## ZnGeO$_{3}$ ilmenite, +3% equibiaxial strain in (11$\bar{2}$0)
r²SCAN results
remark: doubtful: a label or description may not fit the structure that was computed
c-axis length: 14.24 Å
crystal density: 6.032 g/cm3
experiment: ZnGeO3 (ilmenite type, high-pressure phase, R-3): a = 4.957, c = 13.86 Å

## MgFeNi₂C (P4/mmm, tetragonal), -0.5% [100] uniaxial strain
PBEsol results
c-axis length: 3.706 Å
crystal density: 6.587 g/cm3
mean nearest-neighbor separation: 2.025 Å
shortest bond length from Mg to its first coordination sphere: 2.641 Å
longest center-to-vertex distance in the Mg coordination polyhedron: 2.670 Å
average strain perpendicular to the loading direction: 0.100 %

## D023 MnPd3 (I4/mmm), -1% biaxial strain in the (100) plane
r²SCAN results
c-axis length: 15.44 Å
crystal density: 10.45 g/cm3
mean nearest-neighbor separation: 2.734 Å
shortest bond length from Mn to its first coordination sphere: 2.725 Å
longest center-to-vertex distance in the Mn coordination polyhedron: 2.787 Å
ε$_{⊥}$ (normal to the (100) plane): 1.382 %
experiment: unstrained MnPd3 (I4/mmm): a = 3.913, c = 15.496 Å (diffraction)

## GeSi$_{2}$ (I4$_{1}$/amd), -2% uniaxial strain parallel to [100]
r²SCAN results
c-axis length: 16.60 Å
crystal density: 3.457 g/cm3
mean nearest-neighbor separation: 2.360 Å
shortest bond length from Si to its first coordination sphere: 2.342 Å
longest center-to-vertex distance in the Si coordination polyhedron: 2.395 Å
average strain perpendicular to the loading direction: 0.393 %

## C$_{7}$H$_{6}$ClNO$_{4}$S (P$\bar{1}$), -1.5% uniaxial strain parallel to [001]
rVV10 results
c-axis length: 8.504 Å
mean nearest-neighbor separation: 1.248 Å
shortest bond length from H to its first coordination sphere: 1.088 Å
longest center-to-vertex distance in the H coordination polyhedron: 1.099 Å
experiment: C7H6ClNO4S (P-1): a = 6.975, b = 8.231, c = 8.789 Å (298 K, on the paper's own axes)